First-principles data

Task: estimate the r2SCAN+U result for CrO(OH) (chromium oxyhydroxide) [Pmn21].
Answer: largest atomic moment 2.41 μB, magnetisation 0.00 T and lead of parallel spins over the best other order -2.8 meV per magnetic atom

Q: What does r2SCAN+U give for Cu4Co5O9 [Cm] (remark: the magnetic order is undecided)?
A: The largest atomic moment is 0.84 μB, the magnetisation is 0.07 T and the lead of parallel spins over the best other order is 0.0 meV per magnetic atom.

Measurements on UIrSi3 (I4mm) find a saturation moment per atom of 0.132 μB (single crystal, in a saturating field, along c, 2 K, magnetisation).
Q: What does DFT (PBE) give for UIrSi3 [I4mm]?
A: The largest atomic moment is 2.02 μB, the magnetisation is 0.00 T, the size of the spin polarisation at Fermi level is 0.0 % and the lead of parallel spins over the best other order is -2 meV per magnetic atom.

Task: estimate the r2SCAN+U result for LiNiFeO3 [Pm].
Answer: largest atomic moment 3.98 μB, magnetisation 0.00 T and lead of parallel spins over the best other order -96.1 meV per magnetic atom

Q: What does r2SCAN meta-GGA give for Eu6TeO12 [R-3]?
A: The largest atomic moment is 5.95 μB and the magnetisation is 1.54 T.

Q: What does r2SCAN+U give for Sr2TiReO6 [I4/m]?
A: The largest atomic moment is 1.21 μB, the magnetisation is 0.00 T and the size of the spin polarisation at Fermi level is 0.0 %.

Experimentally, MnGeN2 (Pna21) has an ordered moment of 3.5 μB (for Mn, 298 K).
Task: estimate the DFT (PBEsol) result for orthorhombic manganese germanium nitride.
Answer: largest atomic moment 3.47 μB, magnetisation 0.00 T and lead of parallel spins over the best other order -405 meV per magnetic atom

Task: estimate the r2SCAN+rVV10 result for NbTe2 (niobium ditelluride) [Fd-3m] (remark: the magnetic order is undecided).
Answer: largest atomic moment 0.07 μB, magnetisation 0.01 T, size of the spin polarisation at Fermi level 3 % and lead of parallel spins over the best other order 0.0 meV per magnetic atom

Task: estimate the r2SCAN meta-GGA result for CeRh3C [Pm-3m].
Answer: largest atomic moment 0.71 μB

Q: What does r2SCAN meta-GGA give for MoN2H [P3m1] (remark: the magnetic order is undecided)?
A: The largest atomic moment is 0.07 μB, the magnetisation is 0.06 T, the size of the spin polarisation at Fermi level is 2 % and the lead of parallel spins over the best other order is 1 meV per magnetic atom.

Q: What does rev-vdW-DF2 give for NbBr2F2 [Cmmm]?
A: The largest atomic moment is 0.14 μB, the magnetisation is 0.00 T and the lead of parallel spins over the best other order is -8.8 meV per magnetic atom.

Task: estimate the r2SCAN meta-GGA result for La2MgMnNi8 [P-4m2].
Answer: largest atomic moment 4.25 μB, magnetisation 0.43 T, size of the spin polarisation at Fermi level 70 % and lead of parallel spins over the best other order 34.5 meV per magnetic atom

Task: estimate the r2SCAN meta-GGA result for YCo4Cu [P-3m1].
Answer: largest atomic moment 1.83 μB, magnetisation 0.86 T, size of the spin polarisation at Fermi level 66 % and lead of parallel spins over the best other order 5 meV per magnetic atom

Task: estimate the r2SCAN+U result for LiNiO2 (lithium nickel oxide) [C2].
Answer: largest atomic moment 1.59 μB, magnetisation 0.00 T and lead of parallel spins over the best other order -50 meV per magnetic atom

Task: estimate the r2SCAN meta-GGA result for BaZnIn [P63/mmc].
Answer: largest atomic moment 0.09 μB, magnetisation 0.07 T, size of the spin polarisation at Fermi level 27 % and lead of parallel spins over the best other order 25 meV per magnetic atom

Q: What does r2SCAN meta-GGA give for TiMn2 [P63/mmc]?
A: The largest atomic moment is 2.86 μB, the magnetisation is 0.00 T and the size of the spin polarisation at Fermi level is 0.0 %.

Q: What does r2SCAN meta-GGA give for K2Be2MnS4 [I222]?
A: The largest atomic moment is 3.93 μB, the magnetisation is 0.00 T and the lead of parallel spins over the best other order is -408 meV per magnetic atom.

Task: estimate the r2SCAN meta-GGA result for Sr2CrWO6 [Fm-3m].
Answer: largest atomic moment 2.15 μB, magnetisation 0.19 T, size of the spin polarisation at Fermi level 100 % and lead of parallel spins over the best other order 234 meV per magnetic atom

Task: estimate the r2SCAN meta-GGA result for Li3Cu4NiO8 [C2/m].
Answer: largest atomic moment 0.68 μB, magnetisation 0.18 T and size of the spin polarisation at Fermi level 30 %

Task: estimate the r2SCAN+U result for NaCuNiF6 [R3].
Answer: largest atomic moment 1.61 μB, magnetisation 0.00 T and lead of parallel spins over the best other order -201 meV per magnetic atom

Q: What does r2SCAN meta-GGA give for Mn2B (dimanganese boride) [Pnma]?
A: The largest atomic moment is 2.91 μB, the magnetisation is 0.00 T, the size of the spin polarisation at Fermi level is 0.0 % and the lead of parallel spins over the best other order is -84 meV per magnetic atom.

In the lab, CsCoO2 (Cmce) shows an ordered moment of 2.628 μB (for Co, 300 K, neutron powder diffraction).
Task: estimate the r2SCAN+U result for CsCoO2 [Cc].
Answer: largest atomic moment 2.69 μB, magnetisation 0.00 T and lead of parallel spins over the best other order -271 meV per magnetic atom

Q: What does DFT (PBE) give for Ca2CoFeO6 [P21/c]?
A: The largest atomic moment is 2.36 μB, the magnetisation is 0.50 T, the size of the spin polarisation at Fermi level is 48 % and the lead of parallel spins over the best other order is 4.5 meV per magnetic atom.

When UAs2 (P4/nmm) is measured, the ordered moment is 1.61 μB (for U, neutron diffraction).
Q: What does r2SCAN meta-GGA give for UAs2 (uranium diarsenide) [P4/nmm]?
A: The largest atomic moment is 1.91 μB, the magnetisation is 0.00 T, the size of the spin polarisation at Fermi level is 0.0 % and the lead of parallel spins over the best other order is -27 meV per magnetic atom.